DFT results

1. Ga₃Ni₅ (Cmmm, #65): DFT (r2SCAN) atomic volume 11 Å³ per atom; vs experiment: volume = 11.92 Å³/atom (diffraction)
2. TiS₂ (I4/m, #87): DFT (r2SCAN) atomic volume 23 Å³ per atom; vs experiment: TiS2 (C2/m): volume = 39.12 Å³/atom (diffraction)
3. TaYN₂O (P4mm, #99), under an applied pressure of 5 GPa: PET-MAD-S 1.6+D3(BJ) (machine-learned potential) atomic volume 13 Å³ per atom
4. Zn3Te2Se (Imm2): r²SCAN+rVV10 atomic volume 26 Å³ per atom
5. Tl3P11 (Cm): DFT (r2SCAN) atomic volume 25 Å³ per atom
6. Mg5Au3Sn (P63/mcm): DFT (r2SCAN) atomic volume 19 Å³ per atom
7. Ag₈GeS₆ (Pna2₁, #33): rev-vdW-DF2 (remark: it relaxed far from the starting structure) atomic volume 20 Å³ per atom; vs experiment: volume = 19.99 Å³/atom (diffraction)
8. Ti₂Sc₂O₇ (Fd3̄m, #227): CHGNet 0.3.0 (machine-learned potential) atomic volume 11 Å³ per atom
9. BaSrPbMn2Al9O20 (P1): r²SCAN+U atomic volume 12 Å³ per atom
10. IrFeCuS₄ (Imma, #74): DFT (r2SCAN) atomic volume 16 Å³ per atom
11. Ta₂Si (I4/mcm, #140): MACE-MPA-0 (machine-learned potential) atomic volume 16 Å³ per atom
12. AlIn₅P₄Sb₂ (Cm, #8): DFT (PBEsol) atomic volume 27 Å³ per atom
13. WNb₂TaSe₈ (Imm2, #44): vdW-DF-cx atomic volume 21 Å³ per atom
14. Al4P3As (P-4m2), -1.6% uniaxial strain along [100]: DFT (r2SCAN) atomic volume 21 Å³ per atom
15. L21 AlFe₂V, +0.5% equibiaxial strain in (001): PET-OMat-S (machine-learned potential) atomic volume 12 Å³ per atom
16. TiTe₅ (P2/m, #10): r²SCAN+rVV10 atomic volume 31 Å³ per atom